Simulation summary

| crystal | space group | case | method | result | observed |
|---|---|---|---|---|---|
| Ca2PdIn | P4/mmm | - | r2SCAN | mean atomic volume 25 Å³ per atom | - |
| SSe$_{2}$ | C2 | holes | r2SCAN + spin-orbit coupling | peak thermoelectric power factor per relaxation time at 300 K 26 ×10¹⁰ W/(m K² s); peak thermoelectric power factor per relaxation time at 600 K 53 ×10¹⁰ W/(m K² s); peak thermoelectric power factor per relaxation time at 900 K 75 ×10¹⁰ W/(m K² s) | - |
| Al$_{11}$Co$_{4}$ | P$\bar{1}$ | - | r2SCAN | small-sphere absorption in water over the 400–700 nm range 9.3 μm²/μm³; small-sphere absorption in water over the 700–1350 nm range 4.7 μm²/μm³ | - |
| BBaNaO$_{3}$ | C2/m | - | HSE06 | calculated E$_{g}$^dir 5.53 eV | - |
| Br$_{6}$CoCuRb$_{2}$ | P$\bar{1}$ | - | r2SCAN+U+rVV10 | formation enthalpy -1.1 eV per atom | - |
| Na2Al2SiS6 | Cc | - | r2SCAN | electric field gradient V$_{zz}$ at Si -1.08 ×10²¹ V/m²; (V$_{xx}$ − V$_{yy}$)/V$_{zz}$ at the Si site 0.52 | - |
| CGeMn$_{3}$ | I4/mcm | - | r2SCAN | mean atomic volume 12 Å³ per atom | volume 11.68 Å³/atom (diffraction) |
| Y2RuFeZn | Imm2 | - | r2SCAN | lowest zone-centre optic mode frequency (negative when imaginary) 105.6 1/cm | - |
| GaIrMn$_{2}$ | P4/mmm | - | r2SCAN | modulus of rigidity 72.5 GPa; elastic modulus 188 GPa; Poisson's ratio 0.30; D$_{calc}$ 11 g cm⁻³; bulk modulus 156 GPa; universal anisotropic index 0.99 | - |
| GaMn$_{2}$V$_{2}$ | Pm | - | r2SCAN | mean atomic volume 14 Å³ per atom | - |
| Bi$_{4}$O$_{11}$V$_{2}$ | Cm | electron transport | HSE06 + spin-orbit coupling | peak thermoelectric power factor per relaxation time at 300 K 5.9 ×10¹⁰ W/(m K² s); peak thermoelectric power factor per relaxation time at 600 K 11 ×10¹⁰ W/(m K² s); peak thermoelectric power factor per relaxation time at 900 K 14 ×10¹⁰ W/(m K² s) | - |
| ordered Mg$_{0.25}$Cd$_{0.75}$Se | P$\bar{4}$3m | Ni$_{\mathrm{Mg}}$ defect, defect formation energy minimized over growth conditions | r2SCAN+rVV10 with HSE06 band edges | defect formation energy of the +2 charge state for E$_{F}$ at the valence band edge 0.64 eV; defect formation energy of the +1 charge state for E$_{F}$ at the valence band edge 0.28 eV; defect formation energy of the 0 charge state for E$_{F}$ at the valence band edge 0.63 eV; defect formation energy of the -1 charge state for E$_{F}$ at the valence band edge 2.62 eV | - |